First-principles data

Ga2BAs3 (space group Imm2) / r2SCAN / volume per atom 19.4 Å3/atom
Al2CuNi (space group P-6m2) / r²SCAN+rVV10 / volume per atom 12.6 Å3/atom
PaPrC2 (space group R-3m) / HSE06 / volume per atom 17.8 Å3/atom
FeInTeO6 (space group P-421m) / r2SCAN / volume per atom 11.6 Å3/atom
NbLaSr2O6 (space group C2/m) / r2SCAN / volume per atom 15.2 Å3/atom
Tl3CeBr2Cl6 (space group P2/m) / r²SCAN+rVV10 / volume per atom 33.4 Å3/atom
InLaO3 (space group R-3c) / PBEsol / volume per atom 13.9 Å3/atom [observed: InLaO3 (Pnma): volume 13.97 Å³/atom (295 K, diffraction)]
RuIn8Cd7Cs8F48 (space group Cm) / PBE0 / volume per atom 18.6 Å3/atom
Ga2Mn6ScGe4 (space group P-6m2) / r2SCAN / volume per atom 14.9 Å3/atom
LuLaCN2O2 (space group P3m1) / HSE06 / volume per atom 14.9 Å3/atom
SrLi2SiS4 (space group I-42m) / PET-MAD-S 1.6 (machine-learned potential) / volume per atom 20.4 Å3/atom
NiRu2Mn2Co3 (space group P-4m2) / PBEsol / volume per atom 11.1 Å3/atom